First-principles data

Q: What does DFT (r2SCAN) give for cubic Al2 Mg1 (Fd3̄m, No. 227)?
A: The convex hull distance ΔE_hull is 1 meV atom⁻¹, the energy of cohesion is 2.97 eV/atom, the Fermi-level density of states is 0.33 per eV per atom, the band-structure Sommerfeld coefficient γ_band is 2.34 mJ/(mol K²) and the density is 2.36 g/cm^3.

Task: estimate the DFT (r2SCAN) result for Ca2GaSi (P21/m).
Answer: convex hull distance ΔE_hull 11 meV atom⁻¹, energy of cohesion 3.51 eV/atom, Fermi-level density of states 0.37 per eV per atom, band-structure Sommerfeld coefficient γ_band 3.48 mJ/(mol K²) and density 2.95 g/cm^3

Q: What does DFT (r2SCAN) give for orthorhombic B2 Co1 Ta1 (Pnma, No. 62)?
A: The convex hull distance ΔE_hull is 18 meV atom⁻¹, the energy of cohesion is 6.88 eV/atom, the Fermi-level density of states is 0.33 per eV per atom, the band-structure Sommerfeld coefficient γ_band is 3.08 mJ/(mol K²), the density is 11.56 g/cm^3 and the spin-orbit-corrected formation energy per atom is -0.610 eV/atom.

Q: What does DFT (r2SCAN) give for orthorhombic Ba4 Ga3 Ir1 (Pmm2, No. 25)?
A: The convex hull distance ΔE_hull is 48 meV atom⁻¹, the energy of cohesion is 3.40 eV/atom, the Fermi-level density of states is 0.79 per eV per atom, the band-structure Sommerfeld coefficient γ_band is 14.96 mJ/(mol K²), the density is 5.90 g/cm^3 and the spin-orbit-corrected formation energy per atom is -0.422 eV/atom.

Task: estimate the DFT (r2SCAN) result for orthorhombic Ba2 In6 Pt1 Rh1 (Immm, No. 71).
Answer: convex hull distance ΔE_hull 123 meV atom⁻¹, energy of cohesion 3.49 eV/atom, Fermi-level density of states 0.34 per eV per atom, band-structure Sommerfeld coefficient γ_band 8.1 mJ/(mol K²), density 7.42 g/cm^3 and spin-orbit-corrected formation energy per atom -0.525 eV/atom

Q: What does DFT (r2SCAN) give for trigonal Au1 C1 N1 Zr3 (P3̄m1, No. 164)?
A: The convex hull distance ΔE_hull is 89 meV atom⁻¹, the energy of cohesion is 6.63 eV/atom, the Fermi-level density of states is 0.35 per eV per atom, the band-structure Sommerfeld coefficient γ_band is 4.98 mJ/(mol K²), the density is 8.94 g/cm^3 and the spin-orbit-corrected formation energy per atom is -1.156 eV/atom.

Task: estimate the DFT (r2SCAN) result for cubic Cd1 H1 Pd3 (Pm3̄m, No. 221).
Answer: convex hull distance ΔE_hull 0.0 meV atom⁻¹, energy of cohesion 3.45 eV/atom, Fermi-level density of states 0.55 per eV per atom, band-structure Sommerfeld coefficient γ_band 6.50 mJ/(mol K²) and density 10.92 g/cm^3

Task: estimate the DFT (r2SCAN) result for tetragonal Au8 Mn4 Pd3 (P4/mmm, No. 123).
Answer: convex hull distance ΔE_hull 52 meV atom⁻¹, energy of cohesion 3.79 eV/atom, Fermi-level density of states 0.31 per eV per atom, band-structure Sommerfeld coefficient γ_band 11.1 mJ/(mol K²), density 13.83 g/cm^3 and spin-orbit-corrected formation energy per atom -0.298 eV/atom

Task: estimate the DFT (r2SCAN) result for orthorhombic iron tetraboride (FeB4) (Immm, No. 71).
Answer: convex hull distance ΔE_hull 40 meV atom⁻¹, energy of cohesion 5.95 eV/atom, Fermi-level density of states 0.15 per eV per atom, band-structure Sommerfeld coefficient γ_band 1.80 mJ/(mol K²) and density 4.56 g/cm^3
In experiments on FeB4 (Pnnm), the Sommerfeld coefficient is 10.2 mJ/(mol K²) (from the specific heat).

Task: estimate the DFT (r2SCAN) result for rhombohedral Al2 Li1 Y4 Zn1 (R3̄m, No. 166).
Answer: convex hull distance ΔE_hull 0.0 meV atom⁻¹, energy of cohesion 3.70 eV/atom, Fermi-level density of states 0.74 per eV per atom, band-structure Sommerfeld coefficient γ_band 13.92 mJ/(mol K²) and density 4.20 g/cm^3

Q: What does DFT (r2SCAN) give for trigonal Ca1 Ce1 Cu2 Si2 (P3̄m1, No. 164)?
A: The convex hull distance ΔE_hull is 0.0 meV atom⁻¹, the energy of cohesion is 4.42 eV/atom, the Fermi-level density of states is 0.21 per eV per atom, the band-structure Sommerfeld coefficient γ_band is 3.00 mJ/(mol K²) and the density is 5.15 g/cm^3.

Task: estimate the DFT (r2SCAN) result for rhombohedral Ag6 F12 Y1 (R3̄, No. 148).
Answer: convex hull distance ΔE_hull 48 meV atom⁻¹, energy of cohesion 3.58 eV/atom, Fermi-level density of states 0.28 per eV per atom, band-structure Sommerfeld coefficient γ_band 12.5 mJ/(mol K²) and density 5.52 g/cm^3

Task: estimate the DFT (r2SCAN) result for hexagonal Ni3 Th7 (P6₃mc, No. 186).
Answer: convex hull distance ΔE_hull 0.0 meV atom⁻¹, energy of cohesion 5.81 eV/atom, Fermi-level density of states 1.08 per eV per atom, band-structure Sommerfeld coefficient γ_band 25.4 mJ/(mol K²), density 11.54 g/cm^3 and spin-orbit-corrected formation energy per atom -0.272 eV/atom

Q: What does r2SCAN+rVV10 give for cubic Bi4 La3 Rh3 (I4̄3d, No. 220)?
A: The convex hull distance ΔE_hull is 22 meV atom⁻¹, the energy of cohesion is 4.85 eV/atom, the Fermi-level density of states is 0.73 per eV per atom, the band-structure Sommerfeld coefficient γ_band is 17.2 mJ/(mol K²), the density is 10.13 g/cm^3 and the spin-orbit-corrected formation energy per atom is -0.799 eV/atom.

Q: What does r2SCAN+rVV10 give for monoclinic Ba6 Br3 P2 Te1 (C2/m, No. 12)?
A: The convex hull distance ΔE_hull is 7 meV atom⁻¹, the energy of cohesion is 4.19 eV/atom, the Fermi-level density of states is 0.26 per eV per atom, the band-structure Sommerfeld coefficient γ_band is 7.4 mJ/(mol K²), the density is 4.63 g/cm^3 and the spin-orbit-corrected formation energy per atom is -1.907 eV/atom.

Task: estimate the DFT (r2SCAN) result for rhombohedral N1 O1 Sc2 (R3̄m, No. 166).
Answer: convex hull distance ΔE_hull 0.0 meV atom⁻¹, energy of cohesion 6.69 eV/atom, Fermi-level density of states 0.27 per eV per atom, band-structure Sommerfeld coefficient γ_band 2.56 mJ/(mol K²) and density 4.46 g/cm^3

Q: What does DFT (r2SCAN) give for orthorhombic Au9 La2 Zn3 (C222, No. 21)?
A: The convex hull distance ΔE_hull is 0.0 meV atom⁻¹, the energy of cohesion is 3.64 eV/atom, the Fermi-level density of states is 0.35 per eV per atom, the band-structure Sommerfeld coefficient γ_band is 11.3 mJ/(mol K²), the density is 13.82 g/cm^3 and the spin-orbit-corrected formation energy per atom is -0.573 eV/atom.

Task: estimate the DFT (r2SCAN) result for Tb5Rh4Ge10 (P4/mbm).
Answer: convex hull distance ΔE_hull 4 meV atom⁻¹, Fermi-level density of states 0.35 per eV per atom, band-structure Sommerfeld coefficient γ_band 15.8 mJ/(mol K²) and density 8.85 g/cm^3

Q: What does DFT (r2SCAN) give for tetragonal Ga11 Ti4 Zn1 (P4mm, No. 99)?
A: The convex hull distance ΔE_hull is 16 meV atom⁻¹, the energy of cohesion is 3.60 eV/atom, the Fermi-level density of states is 0.27 per eV per atom, the band-structure Sommerfeld coefficient γ_band is 10.1 mJ/(mol K²) and the density is 6.94 g/cm^3.

Q: What does DFT (r2SCAN) give for orthorhombic Au4 Ba3 In4 (Immm, No. 71)?
A: The convex hull distance ΔE_hull is 24 meV atom⁻¹, the energy of cohesion is 3.35 eV/atom, the Fermi-level density of states is 0.63 per eV per atom, the band-structure Sommerfeld coefficient γ_band is 16.3 mJ/(mol K²), the density is 8.62 g/cm^3 and the spin-orbit-corrected formation energy per atom is -0.687 eV/atom.

Q: What does DFT (r2SCAN) give for orthorhombic In1 Sc4 Se6 (Cmcm, No. 63)?
A: The convex hull distance ΔE_hull is 114 meV atom⁻¹, the energy of cohesion is 4.74 eV/atom, the Fermi-level density of states is 0.28 per eV per atom, the band-structure Sommerfeld coefficient γ_band is 7.3 mJ/(mol K²) and the density is 4.94 g/cm^3.

Q: What does DFT (r2SCAN) give for Sc2Zn3Al3 (Amm2)?
A: The convex hull distance ΔE_hull is 52 meV atom⁻¹, the energy of cohesion is 3.28 eV/atom, the Fermi-level density of states is 0.39 per eV per atom, the band-structure Sommerfeld coefficient γ_band is 7.44 mJ/(mol K²) and the density is 4.59 g/cm^3.

Q: What does DFT (r2SCAN) give for cubic Mn9 S8 (Fm3̄m, No. 225)?
A: The convex hull distance ΔE_hull is 136 meV atom⁻¹, the energy of cohesion is 4.02 eV/atom, the Fermi-level density of states is 0.42 per eV per atom, the band-structure Sommerfeld coefficient γ_band is 16.7 mJ/(mol K²) and the density is 3.79 g/cm^3.

Q: What does DFT (r2SCAN) give for LaYSc2Co (P4/mmm)?
A: The convex hull distance ΔE_hull is 106 meV atom⁻¹, the energy of cohesion is 4.18 eV/atom, the Fermi-level density of states is 1.10 per eV per atom, the band-structure Sommerfeld coefficient γ_band is 12.90 mJ/(mol K²) and the density is 4.71 g/cm^3.

Q: What does DFT (r2SCAN) give for orthorhombic Ir1 Nb1 Ta6 (Cmmm, No. 65)?
A: The convex hull distance ΔE_hull is 40 meV atom⁻¹, the energy of cohesion is 7.90 eV/atom, the Fermi-level density of states is 0.94 per eV per atom, the band-structure Sommerfeld coefficient γ_band is 17.68 mJ/(mol K²), the density is 16.42 g/cm^3 and the spin-orbit-corrected formation energy per atom is -0.245 eV/atom.

Task: estimate the DFT (r2SCAN) result for Li2AgPb (F-43m).
Answer: convex hull distance ΔE_hull 0.0 meV atom⁻¹, energy of cohesion 2.51 eV/atom, Fermi-level density of states 0.26 per eV per atom, band-structure Sommerfeld coefficient γ_band 2.48 mJ/(mol K²), density 7.30 g/cm^3 and spin-orbit-corrected formation energy per atom -0.305 eV/atom

Q: What does DFT (r2SCAN) give for tetragonal Hf2 Ni9 Zr1 (P4/mmm, No. 123)?
A: The convex hull distance ΔE_hull is 39 meV atom⁻¹, the energy of cohesion is 5.47 eV/atom, the Fermi-level density of states is 0.18 per eV per atom, the band-structure Sommerfeld coefficient γ_band is 5.3 mJ/(mol K²), the density is 10.65 g/cm^3 and the spin-orbit-corrected formation energy per atom is -0.448 eV/atom.

Q: What does DFT (r2SCAN) give for monoclinic Mn1 Pd1 Rh2 S8 (P2/m, No. 10)?
A: The convex hull distance ΔE_hull is 137 meV atom⁻¹, the energy of cohesion is 3.92 eV/atom, the Fermi-level density of states is 0.49 per eV per atom, the band-structure Sommerfeld coefficient γ_band is 13.8 mJ/(mol K²) and the density is 5.06 g/cm^3.

Q: What does DFT (r2SCAN) give for orthorhombic Au4 Ca1 Ge1 (Pmma, No. 51)?
A: The convex hull distance ΔE_hull is 79 meV atom⁻¹, the energy of cohesion is 3.64 eV/atom, the Fermi-level density of states is 0.34 per eV per atom, the band-structure Sommerfeld coefficient γ_band is 4.86 mJ/(mol K²), the density is 12.45 g/cm^3 and the spin-orbit-corrected formation energy per atom is -0.360 eV/atom.

Task: estimate the DFT (r2SCAN) result for orthorhombic Ag3 La1 (Pmmn, No. 59).
Answer: convex hull distance ΔE_hull 58 meV atom⁻¹, energy of cohesion 3.34 eV/atom, Fermi-level density of states 0.45 per eV per atom, band-structure Sommerfeld coefficient γ_band 4.24 mJ/(mol K²) and density 8.41 g/cm^3

Q: What does r2SCAN+rVV10 give for trigonal Ba1 Mn1 P2 Se8 (P3̄, No. 147)?
A: The convex hull distance ΔE_hull is 104 meV atom⁻¹, the energy of cohesion is 3.48 eV/atom, the Fermi-level density of states is 0.08 per eV per atom, the band-structure Sommerfeld coefficient γ_band is 2.3 mJ/(mol K²) and the density is 5.00 g/cm^3.

Task: estimate the r2SCAN+U result for orthorhombic Co1 O8 Rh2 Te1 (Cmmm, No. 65).
Answer: convex hull distance ΔE_hull 55 meV atom⁻¹, Fermi-level density of states 0.05 per eV per atom, band-structure Sommerfeld coefficient γ_band 1.4 mJ/(mol K²), density 6.73 g/cm^3 and spin-orbit-corrected formation energy per atom -1.098 eV/atom